First-principles data

tetragonal P2 Pt1 Rh3 (P4̄m2) by DFT (r2SCAN) => cell volume per atom 14.2 Å³ per atom
BeAu (Pm-3m) by DFT (PBE) => cell volume per atom 13.0 Å³ per atom; vs measured: BeAu (P213): volume = 12.71 Å³/atom (diffraction)
tetragonal Ba1 La1 Ni1 O6 Ru1 (I4̄) by DFT (r2SCAN) => cell volume per atom 12.5 Å³ per atom
Ni3ZnN (Pm-3m) by DFT (PBEsol) => cell volume per atom 10.2 Å³ per atom